Calculated properties

SrTiO₃ (strontium titanate) in Imma, No. 74, neutral Ti vacancy (V_Ti), Ti-rich chemical potentials by r2SCAN meta-GGA => total moment difference (final − initial) 0.0 Bohr magnetons
Mg2SnSiP4 in I-4 by r2SCAN meta-GGA => Sn rms displacement ⟨u²⟩^(1/2) per Cartesian component at 0 K 3.8 pm, Sn rms displacement ⟨u²⟩^(1/2) per Cartesian component at 300 K 9.0 pm
tetragonal Si₃Ge(112) [diamond structure (110)] covered by hexagonal Mo₂GaC(0001) by r²SCAN+rVV10 (remark: this method failed a lab check: work of separation) => interfacial work of separation 4.22 J m⁻²
CoCuF₆Fe in P4₂nm, No. 102 by r²SCAN+U => root mean square atomic displacement (Cu, ∥ c, 298 K) 0.079 Å, square root of the mean-square displacement (MSD) of Cu along an axis normal to c at 298 K 0.103 Å, root mean square atomic displacement (Co, ∥ c, 298 K) 0.079 Å, square root of the mean-square displacement (MSD) of Co along an axis normal to c at 298 K 0.100 Å, root mean square atomic displacement (Fe, ∥ c, 298 K) 0.080 Å
Br₆Cl₂K₆Mg in Fm3̄m, No. 225 by DD-RSH-CAM with spin-orbit coupling => calculated VBM–CBM gap 7.75 eV
Ge₂NdRh₂(101) surface in I4/mmm, No. 139, top layer Rh, then Ge by r2SCAN meta-GGA => electron work function 4.80 eV
SrSi2-type barium disilicide, -1% (111) biaxial strain by DFT-LDA => cell volume per atom 23.7 A^3/atom; vs observed: unstrained BaSi2 (P-3m1): volume = 25.20 Å³/atom (diffraction)
Cu₂EuSi₂ in I4/mmm, No. 139 by r2SCAN meta-GGA => Fermi-level density of states 0.59 per eV per atom
GeSi₃Y₄ in Cm, No. 8 by r2SCAN meta-GGA => minimum optical phonon frequency ω_min at the Γ point (imaginary modes negative) 113.0 1/cm
Ni3PtSi4 in Pmm2 by r2SCAN meta-GGA => reflectivity at 450 nm 48 %, reflectivity at 550 nm 50 %, reflectivity at 633 nm 53 %, reflectivity at 650 nm 53 %
olivine-type Mn₂S₄Si by r2SCAN meta-GGA => highest spin moment in any atom-centred sphere 4.34 Bohr magnetons, mean spin-splitting energy over the uppermost 1 eV of the occupied bands 0.020 eV, average spin splitting in the lowest 1 eV of unoccupied states 0.016 eV, energy change from the most favourable altermagnetic order to the most favourable competing order 6.2 meV per magnetic atom
Cs2Rb3OsO6 in C2/m by r²SCAN shifted to the HSE06 gap => n(0) 2.24, high-frequency dielectric constant 5.00, refractive index at 589 nm 1.87, static electronic birefringence 0.162, Δn at 589 nm 0.292, direct absorption onset at α = 1 μm⁻¹ 1.35 eV
Heusler Co₂GaMn in Fm3̄m, No. 225, Bi at infinite dilution by r2SCAN meta-GGA (remark: it replaces Ga; with a chemical potential of -0.43 eV for the replaced atom) => solution enthalpy referenced to the pure solute element 1.61 eV
VBr₂ (vanadium(II) bromide) in P3̄m1, No. 164 by r²SCAN+U+rVV10 => E_hull 0.0 meV/atom, D_calc 4.56 g/cc; vs observed: density = 4.58 g/cm³ (hexagonal)
MgPtCm₂O₆ in P2₁/c, No. 14 by r2SCAN meta-GGA => highest spin moment in any atom-centred sphere 6.38 Bohr magnetons, energy change from the most favourable altermagnetic order to the most favourable competing order -3.8 meV per magnetic atom
S₅Se₃Sn₃Ti in P3m1, No. 156 by r²SCAN+rVV10 => minimum optical phonon frequency ω_min at the Γ point (imaginary modes negative) 15.81 1/cm
Ni₆Th₅ in Cmmm, No. 65 by r2SCAN meta-GGA => shear elastic modulus 22 GPa, elastic modulus (E) 61 GPa
BeCu₂SiTe₄ in I4̄2m, No. 121, N atom occupying a Te lattice site (N_Te) by HSE06 hybrid DFT => (0/-) thermodynamic transition level above the valence band edge 0.04 eV, (0/-) thermodynamic transition level below the conduction band edge 0.78 eV
BaCu₅P₂Zn in P4/mmm, No. 123 by r2SCAN meta-GGA => electron occupation of the 5p subshell per barium atom 6.0, centroid of the occupied Ba 5p PDOS (EF = 0) -13.88 eV, electron occupation of the 3d subshell per copper atom 9.8, centroid of the occupied Cu 3d PDOS (EF = 0) -3.40 eV, electron occupation of the 3d subshell per zinc atom 10, centroid of the occupied Zn 3d PDOS (EF = 0) -7.68 eV
BeHSbSr in P3m1, No. 156, uniaxial strain ε = +1.5% along [0001] by r2SCAN meta-GGA => calculated smallest direct gap 2.420 eV
Ba₂Pt₃Si₄Zn in P4̄m2, No. 115, neutral B interstitial defect (Bᵢ), 30-atom host supercell by HSE06 hybrid DFT => density of electronic states g(E) within roughly 0.4 eV on either side of the Fermi level 0.348 states/eV per atom
Al₄GaN₂P₄Sb in Cm, No. 8 by HSE06 hybrid DFT => calculated VBM–CBM gap 1.09 eV
Al₂HgPo₄ in I4̄, No. 82, neutral Al vacancy (V_Al) (site 1 of 2), 35-atom cell, μi = μi(pure element) by GGA-PBEsol (remark: doubtful) => E_f 1.95 eV
Al₂GaN₃ in Cm, No. 8, Si atom occupying a Ga lattice site (Si_Ga), Wyckoff position 2a (0, 0, 0) by r²SCAN with HSE06 band edges => (+/0) thermodynamic transition level above the valence band edge 4.63 eV, (+/0) thermodynamic transition level below the conduction band edge 0.05 eV